Calculations on InCuPtHf (F-43m) with DFT-r2SCAN yield a lowest zone-center optical phonon frequency (negative if imaginary) of 91.66 cm^-1, a mean linear expansion coefficient α at 300 K of 12.23 10⁻⁶/K, an average Grüneisen parameter at 300 K of 2.510, a heat capacity Cp at 300 K of 100.72 J/(mol K) and a S(298.15 K) of 173.72 J/(mol K). When GaP (F-43m) is measured, the linear thermal expansion coefficient is 4.65 10⁻⁶/K (300 K), the Grüneisen parameter is 0.76 (high-temperature value, thermal expansion) and the heat capacity is 43.87 J/(mol K) (298 K). When GaP (zincblende, F-43m) is measured, the linear thermal expansion coefficient is 5.3 10⁻⁶/K (single crystal, 300 K, n-type, 1-8e16 cm-3). With PET-OMAD-S (machine-learned potential), we obtain for wurtzite GaP (P63mc) a lowest zone-center optical phonon frequency (negative if imaginary) of 70.45 cm^-1, a mean linear expansion coefficient α at 300 K of 6.141 10⁻⁶/K, an in-plane (⊥ c) coefficient of linear thermal expansion at 300 K of 6.087 10⁻⁶/K, a c-axis coefficient of thermal expansion (CTE) at 300 K of 6.249 10⁻⁶/K, an average Grüneisen parameter at 300 K of 0.788 and a heat capacity Cp at 300 K of 44.14 J/(mol K). With DFT-r2SCAN, we obtain for NiRhMo2 (P4/mmm) a lowest zone-center optical phonon frequency (negative if imaginary) of 145.2 cm^-1, a mean linear expansion coefficient α at 300 K of 7.589 10⁻⁶/K, an average Grüneisen parameter at 300 K of 2.147, a heat capacity Cp at 300 K of 97.24 J/(mol K) and a S(298.15 K) of 123.68 J/(mol K). With PET-OMAD-S (machine-learned potential), we obtain for NiAs-type RhBi (P63/mmc) a lowest zone-center optical phonon frequency (negative if imaginary) of 108.2 cm^-1, a mean linear expansion coefficient α at 300 K of 11.77 10⁻⁶/K, an in-plane (⊥ c) coefficient of linear thermal expansion at 300 K of 13.82 10⁻⁶/K, a c-axis coefficient of thermal expansion (CTE) at 300 K of 7.662 10⁻⁶/K, an average Grüneisen parameter at 300 K of 2.269 and a heat capacity Cp at 300 K of 49.66 J/(mol K). Calculations on AuPtScMg (F-43m) with DFT-PBEsol yield a lowest zone-center optical phonon frequency (negative if imaginary) of 69.77 cm^-1, a mean linear expansion coefficient α at 300 K of 13.79 10⁻⁶/K, an average Grüneisen parameter at 300 K of 2.229, a heat capacity Cp at 300 K of 98.40 J/(mol K) and a S(298.15 K) of 158.76 J/(mol K). Calculations on AgPtZrMg (F-43m) with DFT-PBEsol yield a lowest zone-center optical phonon frequency (negative if imaginary) of 74.38 cm^-1, a mean linear expansion coefficient α at 300 K of 11.43 10⁻⁶/K, an average Grüneisen parameter at 300 K of 2.016, a heat capacity Cp at 300 K of 98.84 J/(mol K) and a S(298.15 K) of 159.84 J/(mol K). Calculations on SnNiSc (F-43m) with DFT-PBEsol yield a lowest zone-center optical phonon frequency (negative if imaginary) of 172.9 cm^-1, a mean linear expansion coefficient α at 300 K of 10.63 10⁻⁶/K, an average Grüneisen parameter at 300 K of 1.569, a heat capacity Cp at 300 K of 73.98 J/(mol K) and a S(298.15 K) of 102.18 J/(mol K). When Sc2S3 (Fddd) is measured, the standard entropy is 29.5 cal/(mol K) (298 K). Calculations on Sc2S3 (R-3c) with DFT-r2SCAN yield a lowest zone-center optical phonon frequency (negative if imaginary) of 122.2 cm^-1, a mean linear expansion coefficient α at 300 K of 7.577 10⁻⁶/K, an average Grüneisen parameter at 300 K of 1.134, a heat capacity Cp at 300 K of 113.30 J/(mol K) and a S(298.15 K) of 131.95 J/(mol K). With DFT-r2SCAN, we obtain for AlScN2 (C2/m) a lowest zone-center optical phonon frequency (negative if imaginary) of 207.2 cm^-1, a mean linear expansion coefficient α at 300 K of 6.204 10⁻⁶/K, an average Grüneisen parameter at 300 K of 1.395, a heat capacity Cp at 300 K of 69.48 J/(mol K) and a S(298.15 K) of 52.68 J/(mol K). With DFT-PBEsol, we obtain for AlMoTi2 (Fm-3m) a lowest zone-center optical phonon frequency (negative if imaginary) of 167.2 cm^-1, a mean linear expansion coefficient α at 300 K of 7.205 10⁻⁶/K, an average Grüneisen parameter at 300 K of 1.409, a heat capacity Cp at 300 K of 92.80 J/(mol K) and a S(298.15 K) of 106.92 J/(mol K). Calculations on ScBiO4 (Cmmm) with PET-OMAD-S (machine-learned potential) yield a lowest zone-center optical phonon frequency (negative if imaginary) of 80.16 cm^-1, a mean linear expansion coefficient α at 300 K of 4.677 10⁻⁶/K, an average Grüneisen parameter at 300 K of 0.823, a heat capacity Cp at 300 K of 118.98 J/(mol K) and a S(298.15 K) of 123.66 J/(mol K). Calculations on W2TiTa (Fm-3m) with PET-OMAD-S (machine-learned potential) yield a lowest zone-center optical phonon frequency (negative if imaginary) of 108.8 cm^-1, a mean linear expansion coefficient α at 300 K of 6.911 10⁻⁶/K, an average Grüneisen parameter at 300 K of 1.740, a heat capacity Cp at 300 K of 95.92 J/(mol K) and a S(298.15 K) of 142.88 J/(mol K). Calculations on SnPbLa2O6 (R-3) with DFT-PBEsol yield a lowest zone-center optical phonon frequency (negative if imaginary) of 78.46 cm^-1, an average electronic part of the relative permittivity of 5.204, a mean linear expansion coefficient α at 300 K of 2.806 10⁻⁶/K, an average Grüneisen parameter at 300 K of 0.329, a heat capacity Cp at 300 K of 213.4 J/(mol K) and a S(298.15 K) of 273.4 J/(mol K). When NbB2 (P6/mmm) is measured, the linear thermal expansion coefficient is 8 10⁻⁶/K, the linear thermal expansion coefficient is 5.51 10⁻⁶/K (polycrystal, in the basal plane, 298 to 1023 K, high-temperature X-ray diffraction), the linear thermal expansion coefficient is 8.5 10⁻⁶/K (powder, along c, 300 K, high-temperature X-ray diffraction) and the heat capacity is 49.41 J/(mol K) (298.16 K). With DFT-PBEsol, we obtain for NbB2 (R-3m) a lowest zone-center optical phonon frequency (negative if imaginary) of 339.2 cm^-1, a mean linear expansion coefficient α at 300 K of 4.472 10⁻⁶/K, an in-plane (⊥ c) coefficient of linear thermal expansion at 300 K of 4.457 10⁻⁶/K, a c-axis coefficient of thermal expansion (CTE) at 300 K of 4.502 10⁻⁶/K, an average Grüneisen parameter at 300 K of 1.122 and a heat capacity Cp at 300 K of 53.82 J/(mol K). Calculations on Sc2RuIr (P4/mmm) with DFT-PBEsol yield a lowest zone-center optical phonon frequency (negative if imaginary) of 132.2 cm^-1, a mean linear expansion coefficient α at 300 K of 8.233 10⁻⁶/K, an in-plane (⊥ c) coefficient of linear thermal expansion at 300 K of 8.178 10⁻⁶/K, a c-axis coefficient of thermal expansion (CTE) at 300 K of 8.342 10⁻⁶/K, an average Grüneisen parameter at 300 K of 1.733 and a heat capacity Cp at 300 K of 95.24 J/(mol K). Calculations on HfSnSe (P4/nmm) with PET-OMAD-S (machine-learned potential) yield a lowest zone-center optical phonon frequency (negative if imaginary) of 75.52 cm^-1, a mean linear expansion coefficient α at 300 K of 11.09 10⁻⁶/K, an in-plane (⊥ c) coefficient of linear thermal expansion at 300 K of 13.77 10⁻⁶/K, a c-axis coefficient of thermal expansion (CTE) at 300 K of 5.715 10⁻⁶/K, an average Grüneisen parameter at 300 K of 1.839 and a heat capacity Cp at 300 K of 73.38 J/(mol K). With DFT-r2SCAN, we obtain for GaAuSe2 (P42/m) a lowest zone-center optical phonon frequency (negative if imaginary) of 43.12 cm^-1, a mean linear expansion coefficient α at 300 K of 0.878 10⁻⁶/K, an in-plane (⊥ c) coefficient of linear thermal expansion at 300 K of -0.797 10⁻⁶/K, a c-axis coefficient of thermal expansion (CTE) at 300 K of 4.228 10⁻⁶/K, an average Grüneisen parameter at 300 K of 0.016 and a heat capacity Cp at 300 K of 94.92 J/(mol K). Measurements on NiAl (B2 (CsCl type), Pm-3m) find a linear thermal expansion coefficient of 15.1 10⁻⁶/K. Measurements on NiAl (CsCl type, Pm-3m) find a standard entropy of 12.93 cal/(mol K) (298 K). Measurements on NiAl (Pm-3m) find a heat capacity of 45.9 J/(mol K) (300 K). With DFT-PBEsol, we obtain for NiAl (P213) a lowest zone-center optical phonon frequency (negative if imaginary) of 158.5 cm^-1, a mean linear expansion coefficient α at 300 K of 10.35 10⁻⁶/K, an average Grüneisen parameter at 300 K of 1.688, a heat capacity Cp at 300 K of 44.90 J/(mol K) and a S(298.15 K) of 47.62 J/(mol K). Calculations on Pd2ZrSi2 (I4/mmm) with DFT-PBEsol yield a lowest zone-center optical phonon frequency (negative if imaginary) of 75.32 cm^-1, a mean linear expansion coefficient α at 300 K of 9.337 10⁻⁶/K, an average Grüneisen parameter at 300 K of 2.014, a heat capacity Cp at 300 K of 115.85 J/(mol K) and a S(298.15 K) of 150.30 J/(mol K). Calculations on Sr2ZrAlO6 (Fm-3m) with DFT-PBEsol yield a lowest zone-center optical phonon frequency (negative if imaginary) of 47.92 cm^-1, a mean linear expansion coefficient α at 300 K of 7.959 10⁻⁶/K, an average Grüneisen parameter at 300 K of 1.410, a heat capacity Cp at 300 K of 207.0 J/(mol K) and a S(298.15 K) of 231.1 J/(mol K). Calculations on ZrY2P3 (I4/mmm) with DFT-r2SCAN yield a lowest zone-center optical phonon frequency (negative if imaginary) of 106.5 cm^-1, a mean linear expansion coefficient α at 300 K of 9.191 10⁻⁶/K, an average Grüneisen parameter at 300 K of 1.625, a heat capacity Cp at 300 K of 138.54 J/(mol K) and a S(298.15 K) of 169.44 J/(mol K). Calculations on Cu3Au-type Cu3Pt with DFT-r2SCAN yield a lowest zone-center optical phonon frequency (negative if imaginary) of 141.7 cm^-1, a mean linear expansion coefficient α at 300 K of 11.96 10⁻⁶/K, an average Grüneisen parameter at 300 K of 2.164, a heat capacity Cp at 300 K of 97.96 J/(mol K) and a S(298.15 K) of 137.32 J/(mol K). With DFT-PBEsol, we obtain for AlGa2In2As5 (I-4m2) a lowest zone-center optical phonon frequency (negative if imaginary) of 46.47 cm^-1, a mean linear expansion coefficient α at 300 K of 4.516 10⁻⁶/K, an average Grüneisen parameter at 300 K of 0.555, a heat capacity Cp at 300 K of 233.2 J/(mol K) and a S(298.15 K) of 352.6 J/(mol K). With DFT-r2SCAN, we obtain for AlZr2Mg (P4/mmm) a lowest zone-center optical phonon frequency (negative if imaginary) of 113.8 cm^-1, a mean linear expansion coefficient α at 300 K of 9.302 10⁻⁶/K, an average Grüneisen parameter at 300 K of 1.203, a heat capacity Cp at 300 K of 95.12 J/(mol K) and a S(298.15 K) of 120.64 J/(mol K).